Calculated properties

| Crystal | Space group | Case | Theory | Volume [Å³ per atom] | measured |
|---|---|---|---|---|---|
| HfTi5GaSbH2 | P4/mmm | - | r2SCAN | 14.2 | - |
| C20H24CoN14O4 | P-1 | - | r2SCAN+rVV10 | 9.3 | - |
| Y2C3N6 | C2/m | - | PET-OMAD-S (machine-learned potential) | 12.5 | - |
| FeGa | Pm-3m | - | PBEsol | 11.6 | FeGa (R-3m): volume = 13.33 Å³/atom (diffraction) |
| MgAl2GeN4 | Pmn21 | - | r2SCAN | 11.0 | - |
| PtNb2Se6 | C2/m | at 2 GPa | optPBE-vdW | 22.0 | - |
| AlGeTe3 | P-31m | - | optB86b-vdW | 30.0 | - |
| ordered Hg0.5Cd0.5O | R-3m | - | r2SCAN | 16.4 | Hg0.5Cd0.5O (C2/m): volume = 15.04 Å³/atom (diffraction) |